First-principles data

Formula; Symmetry; System; Theory; Remark; Calculated VBM–CBM gap [eV]; expt.
CuVO3; R3c; -; DFT-HSE06; -; 1.4; -
berndtite (SnS2); P-3m1; biaxially strained by -1% in the (0001) plane; DFT-HSE06; -; 2.0; unstrained SnS2 (2H polytype, hexagonal layered, P-3m1): band gap 2.25 eV (single crystal, 300 K, FTIR optical absorption)
PbSnF8; C2/c; -; DFT-HSE06; -; 3.6; -
Li4CaAs2; R-3m; -; DFT-r2SCAN; -; 1.4; -
RbScS2; R-3m; -; DFT-HSE06; -; 2.8; -
wurtzite AlN; P6_3mc; uniaxial [1-100] strain of -1.2%; GW (G₀W₀@PBE); -; 5.9; unstrained AlN (adamantine, P63mc): band gap 6.2 eV (300 K)
Cs3TbS3; C2/m; -; DFT-HSE06; 4f levels left out; 3.4; -
Si3N2H3Cl7; Cm; -; DFT-HSE06; -; 7.0; -